Calculated properties

DFT-PBEsol gives BeHgMnSe3 (space group Imm2) (remark: not the ground state) a density of states within about 0.2 eV of the Fermi energy of 0.022 states/eV per atom, a spin polarisation in the vicinity of the Fermi level of 15.46 % and a largest single-site spin moment (m_max) of 4.230 Bohr magnetons.
DFT-r2SCAN predicts that MoCrGaC (space group P-3m1) has a density of states within about 0.2 eV of the Fermi energy of 0.691 states/eV per atom, a Voigt–Reuss–Hill shear modulus of 106.4 GPa, an aggregate Young's modulus Y (VRH) of 270.6 GPa, a C11 of 302.1 GPa, a C12 of 96.85 GPa and a C13 of 167.6 GPa.
optB88-vdW gives Ta3Al (space group P4/mmm) a density of states within about 0.2 eV of the Fermi energy of 0.651 states/eV per atom.
DFT (LDA) gives TiMo2Cu (space group F-43m) a density of states within about 0.2 eV of the Fermi energy of 1.144 states/eV per atom and an average vF of 2.459 10⁵ m/s.
rSCAN gives TiPdGe (space group P-62m) ((0001)-plane biaxial strain: +3.6%) a density of states within about 0.2 eV of the Fermi energy of 0.374 states/eV per atom.
WC predicts that MnPt2Al (space group Cmmm) (+3% biaxial strain in the (010) plane) (remark: not the ground state) has a density of states within about 0.2 eV of the Fermi energy of 0.484 states/eV per atom, an average vF of 4.713 10⁵ m/s, a spin polarisation in the vicinity of the Fermi level of -3.06 % and a largest single-site spin moment (m_max) of 3.773 Bohr magnetons.
DFT-PBEsol predicts that Sc2Te2Se (space group Immm) has a density of states within about 0.2 eV of the Fermi energy of 0.094 states/eV per atom, a Voigt–Reuss–Hill shear modulus of 28.04 GPa, an aggregate Young's modulus Y (VRH) of 69.51 GPa, a polycrystalline Poisson's ratio ν (Hill average) of 0.239, an aggregate compressional wave velocity VP of 3.922 km s⁻¹ and a shear sound speed (polycrystalline) of 2.296 km s⁻¹.
r2SCAN+rVV10 gives TiMnIrNi (space group P42/mmc) (lattice fixed to that of TiMnIrRu) a density of states within about 0.2 eV of the Fermi energy of 0.688 states/eV per atom, a spin polarisation in the vicinity of the Fermi level of -38.71 % and a largest single-site spin moment (m_max) of 3.922 Bohr magnetons.
DFT-HSE06 gives HfIn (space group P21/m) a density of states within about 0.2 eV of the Fermi energy of 0.593 states/eV per atom and an average vF of 4.872 10⁵ m/s.
DFT (LDA) predicts that MoNi2Al (space group P4/mmm) has a density of states within about 0.2 eV of the Fermi energy of 0.825 states/eV per atom.
DFT-HSE06 predicts that Mn2IrNi3Ga2 (space group P-4m2) has a density of states within about 0.2 eV of the Fermi energy of 0.196 states/eV per atom, a spin polarisation in the vicinity of the Fermi level of -12.59 % and a largest single-site spin moment (m_max) of 3.958 Bohr magnetons.
GAM gives HfAu4Cd (space group C2/m) (on the lattice of HfAu4Zn) a density of states within about 0.2 eV of the Fermi energy of 0.349 states/eV per atom.
vdW-DF-cx gives the (11-20) La2IrAg surface (space group R-3m) (film thickness 6.3 Å) a density of states within about 0.2 eV of the Fermi energy of 0.656 states/eV per atom.
vdW-DF3-opt1 gives Hf2Ru (space group I4/mmm) a density of states within about 0.2 eV of the Fermi energy of 0.957 states/eV per atom and an average vF of 3.476 10⁵ m/s.
TPSS gives Cr3C2 (space group Cmcm) (+2.4% uniaxial strain along [010], other dimensions held) a density of states within about 0.2 eV of the Fermi energy of 0.739 states/eV per atom.
DFT-r2SCAN gives the (100) Nb6WPd surface (space group I4/mmm) (film thickness 9.2 Å) a density of states within about 0.2 eV of the Fermi energy of 1.036 states/eV per atom.
DFT-PBEsol predicts that the (100) LaIrRhSnP surface (space group P4/nmm) (film thickness 6.2 Å) has a density of states within about 0.2 eV of the Fermi energy of 0.642 states/eV per atom.
DFT-r2SCAN predicts that PtSiP2 (space group P-4m2) has a density of states within about 0.2 eV of the Fermi energy of 0.266 states/eV per atom, an average vF of 6.294 10⁵ m/s, a direction-averaged ωp of 4.108 eV, a basal-plane Drude plasma energy ħω_p of 4.436 eV, a bare c-axis plasma frequency ωp,c of 3.356 eV and a (ρλ)_avg over directions of 20.14 10⁻¹⁶ Ω m².
r2SCAN-L predicts that CoAu8 (space group I4/mmm) (remark: not the ground state; doubtful) has a density of states within about 0.2 eV of the Fermi energy of 0.943 states/eV per atom, a spin polarisation in the vicinity of the Fermi level of -73.26 % and a largest single-site spin moment (m_max) of 1.839 Bohr magnetons.
DFT-r2SCAN predicts that ScTaC2 (space group Pmmn) (uniaxial [100] strain of -3%) has a density of states within about 0.2 eV of the Fermi energy of 0.123 states/eV per atom, an E_strain of 15.95 meV per atom and a stress along the uniaxial loading direction (positive for tension) of -14.51 GPa.
DFT-r2SCAN predicts that β-ZrSi ((010)-plane biaxial strain: +2%) has a density of states within about 0.2 eV of the Fermi energy of 0.293 states/eV per atom, an E_strain of 14.09 meV per atom and an avg. in-plane stress (+ = tension) of 6.102 GPa.
HSEsol predicts that FePdNi4 (space group C2/m) has a density of states within about 0.2 eV of the Fermi energy of 0.279 states/eV per atom, a spin polarisation in the vicinity of the Fermi level of -24.50 % and a largest single-site spin moment (m_max) of 3.491 Bohr magnetons.
DFT-HSE06 gives Sr3Al2Sn2 (space group Immm) a density of states within about 0.2 eV of the Fermi energy of 0.246 states/eV per atom.
In experiments on MnGe (P213), the ordered moment is 1.81 μB (B20, for Mn, neutron powder diffraction). DFT-r2SCAN predicts that MnGe (space group P213) has a density of states within about 0.2 eV of the Fermi energy of 0.492 states/eV per atom, a spin polarisation in the vicinity of the Fermi level of -15.05 % and a largest single-site spin moment (m_max) of 2.857 Bohr magnetons.
DFT-PBEsol gives Sc2Pd3ZnSi4 (space group P-4m2) a density of states within about 0.2 eV of the Fermi energy of 0.309 states/eV per atom, a Voigt–Reuss–Hill shear modulus of 52.26 GPa, an aggregate Young's modulus Y (VRH) of 139.4 GPa, a C11 of 181.3 GPa, a C12 of 106.6 GPa and a C13 of 115.4 GPa.
rMS-RPBEl predicts that Sn5Pb2Si3 (space group Imm2) has a density of states within about 0.2 eV of the Fermi energy of 0.163 states/eV per atom.
WC predicts that HfRh (space group P4/mmm) (on the lattice of TaRh) has a density of states within about 0.2 eV of the Fermi energy of 0.849 states/eV per atom and an average vF of 6.059 10⁵ m/s.
r2SCAN+rVV10 gives infinite-layer CaFeO2 (space group P4/mmm) a density of states within about 0.2 eV of the Fermi energy of 0.293 states/eV per atom, an average vF of 3.854 10⁵ m/s, a spin polarisation in the vicinity of the Fermi level of -64.70 % and a largest single-site spin moment (m_max) of 3.215 Bohr magnetons.
DFT (LDA) gives W2MnRu (space group Fm-3m) a density of states within about 0.2 eV of the Fermi energy of 1.527 states/eV per atom, a spin polarisation in the vicinity of the Fermi level of 40.52 % and a largest single-site spin moment (m_max) of 0.900 Bohr magnetons.
HSE12s predicts that Tl4SbBi3 (space group P-43m) has a density of states within about 0.2 eV of the Fermi energy of 0.118 states/eV per atom, a Voigt–Reuss–Hill shear modulus of 14.29 GPa, an aggregate Young's modulus Y (VRH) of 37.40 GPa, a C11 of 44.52 GPa, a C12 of 26.51 GPa and a C44 of 19.48 GPa.
BEEF-vdW gives LaPd4Al2 (space group I4/mmm) a density of states within about 0.2 eV of the Fermi energy of 0.474 states/eV per atom.
DFT (LDA) predicts that Sc3Si5 (space group P-62m) has a density of states within about 0.2 eV of the Fermi energy of 0.385 states/eV per atom.